Compound & Space group & Case & experiment & Theory & Remark & Result \\
\hline
Co$_5$Al$_7$ & Amm2 & +3% [100]/[010] shear strain & - & HISS & doubtful: the cells may be in different spin or electronic states, so their differences needn't come from the stated change & density of states within about 0.4 eV of the Fermi level 0.224 states/eV per atom; spin polarisation near the Fermi level -13.38 %; largest spin moment on one atom 1.616 μB \\
CaB$_5$O$_8$(OH)·H$_2$O & P2$_1$/c & Be at the B position, Wyckoff 4e, x = 0.09, y = 0.15, z = 0.55 & - & r²SCAN+rVV10 with HSE06 band edges & further charges may be stable & transition level above valence band (0/-1) 1.31 eV; transition level below conduction band (0/-1) 6.02 eV \\
CuFeO2 & I-4m2 & - & CuFeO2 (3-layer polytype, R-3m): bulk modulus = 156 GPa (powder, high-pressure XRD to 10 GPa) & r²SCAN+U & - & bulk modulus 104 GPa \\
HfCd & P4/nmm & - & - & optB86b-vdW & - & net moment 0.00 μB per atom \\
FrLiAt$_2$ & P4/nmm & - & - & r²SCAN+rVV10 & - & electrons per atom (filled shells, At 6p) 5.7; band centre from the valence band top (filled shells, At 6p) -1.30 eV \\
Sc$_2$GaAlN$_4$ & P3m1 & - & - & LDA+SOC & without LO-TO splitting & top optical phonon 755 cm⁻¹ \\
La$_4$Te$_3$S$_4$ & C2/m & - & - & r²SCAN + SOC & - & undoped Seebeck coefficient (best conducting, 900 K) -1016 μV/K \\
Y8CoIr2 & C2/m & - & - & r²SCAN & - & field gradient Vzz (Co) 2.92 ×10²¹ V/m²; field gradient's asymmetry (Co) 0.76; quadrupole coupling size (Co) 29.7 MHz; highest NQR line (Co) 5.97 MHz \\
Tl$_2$Te & P$\bar{3}$m1 & - & - & PET-OMat-S (machine-learned potential) & - & lowest optical phonon at the zone centre (negative if imaginary) 44.75 cm⁻¹ \\
C14H8Cl2N2O & P-1 & - & - & r²SCAN+rVV10 shifted to the HSE06 gap & - & refractive index at 589 nm (at 27° from a) 1.55; refractive index at 589 nm (at 13° from b) 2.05; refractive index at 589 nm (at 16° from c) 2.22 \\
La$_2$GaSn & Amm2 & - & - & r²SCAN & - & states at the Fermi level 0.45 per eV per atom \\
CsTlGeSe2S & P-1 & - & - & r²SCAN+rVV10 & - & theoretical least direct gap with spin-orbit coupling 2.12 eV \\
Pd$_3$Au$_3$Ga$_2$ & P$\bar{6}$2m & - & - & r²SCAN & - & field gradient Vzz (Pd) 7.85 ×10²¹ V/m²; quadrupole coupling size (Pd) 125 MHz; highest NQR line (Pd) 37.6 MHz; field gradient Vzz (Ga) 4.46 ×10²¹ V/m²; field gradient's asymmetry (Ga) 0.00 \\
HfIrCu & Cmcm & - & - & r²SCAN & - & width of hyperbolic range 0.00 eV; mean interband ε2 from 800 to 2500 nm 37 \\
La$_2$YMg$_3$Ir$_2$Pt & Amm2 & - & - & r²SCAN & metallic, and in good metals electrons carry most of the heat & bulk over shear modulus 2.59; longitudinal sound speed 3.90 km/s; transverse sound speed 1.97 km/s; mean sound speed 2.21 km/s; Debye temperature 235 K; minimum lattice thermal conductivity 0.56 W/(m K) \\
KOsOCl$_4$ & C2/m & 2D slab, 2 ML & - & vdW-DF2 & doubtful & net moment 0.00 μB per atom \\
monolayer ZnPS$_3$ stacked on monolayer In2Se3-oct & - & - & - & r²SCAN+rVV10 & - & binding energy 12.82 meV/Å²; spacing 3.504 Å; interface dipole -0.079 eV \\
BaMnSi & P4/nmm & - & - & r²SCAN+rVV10 & - & log moment slope with log volume 0.23; hydrostatic bulk modulus 31.1 GPa \\
RaCa2O3 & P-3m1 & temperature: 300, mass of: Ra, mass: 137.3 & - & Boltzmann equation in r²SCAN, with Ra's mass set to 137.3 & - & mean lattice thermal conductivity at 300 K by the Boltzmann equation in r2SCAN, with one element's mass changed 3.08 W/(m K); lattice thermal conductivity in its best direction at 300 K by the Boltzmann equation in r2SCAN, with one element's mass changed 3.30 W/(m K); lattice thermal conductivity in its worst direction at 300 K by the Boltzmann equation in r2SCAN, with one element's mass changed 2.63 W/(m K); ratio of the best direction's lattice thermal conductivity to the worst's at 300 K by the Boltzmann equation in r2SCAN, with one element's mass changed 1.25; mean lattice thermal conductivity with one isotope of each element at 300 K by the Boltzmann equation in r2SCAN, with one element's mass changed 3.09 W/(m K); mean width of the phonons, as a share of their frequency, at 300 K by the Boltzmann equation in r2SCAN, with one element's mass changed 4.49 % \\
BaIn$_2$Si$_3$O$_{10}$ & P2$_1$/m & - & - & r²SCAN & - & mean on site force constant (Ba) 103 N/m; mean on site force constant (In) 255 N/m; mean on site force constant (Si) 737 N/m; mean on site force constant (O) 309 N/m \\
Pd$_5$AgSb & P4/mmm & - & - & r²SCAN & - & unscreened plasma energy of free electrons 5.62 eV; least unscreened plasma energy over polarisations 5.32 eV; plasmonic quality −ε1/ε2 at 633 nm 0.36; sunlight absorbed by an opaque piece 36 %; daylight through a 10 nm film 27 %; width of hyperbolic range 0.00 eV \\
Rb$_2$LiVO$_4$ & Cmc2$_1$ & - & - & r²SCAN & - & elastic constant (C44) 9.6 GPa; elastic constant (C55) 1.9 GPa; elastic constant (C66) 6.4 GPa \\
Mg$_2$GaSbN$_4$ & Pc & - & - & DD-r²SCANH with spin-orbit coupling & - & theoretical band gap 3.52 eV \\
C15 HfCo2 & Fd-3m & - & bulk modulus = 167 GPa & r²SCAN & - & highest mode slope 3.5 cm-1/GPa; highest mode Gruneisen parameter 1.90; least Gruneisen parameter of modes from 50 cm-1 1.0; bulk modulus 184 GPa \\